DFT results

When GaZn2Rh3 (space group P4/mmm) is calculated with r²SCAN, the formation energy is -0.59 eV/atom. When GaMnNi2 (space group Fm-3m) is calculated with rev-vdW-DF2, the formation energy is -0.27 eV/atom. As measured, GaMnNi2 (Fm-3m) has a formation enthalpy of -119.2 kJ/mol, or -0.3089 eV/atom (298 K, direct reaction calorimetry). When C10H12P2O4 (space group P-1) is calculated with rVV10, the formation energy is -0.31 eV/atom. When C11H11NO5Zn (space group P-1) is calculated with r2SCAN+rVV10, the formation energy is -0.45 eV/atom. We ran r2SCAN+U on Np3RhTl2O12 (space group P1) and found that its formation energy is -2.20 eV/atom. When Au5Ga (space group Cmmm) is calculated with r²SCAN, the formation energy is -0.03 eV/atom. When Zn3NiSr (space group Cmcm) is calculated with r²SCAN, the formation energy is -0.20 eV/atom. We ran r²SCAN on AlZnLaGe2 (space group P3m1) and found that its formation energy is -0.56 eV/atom.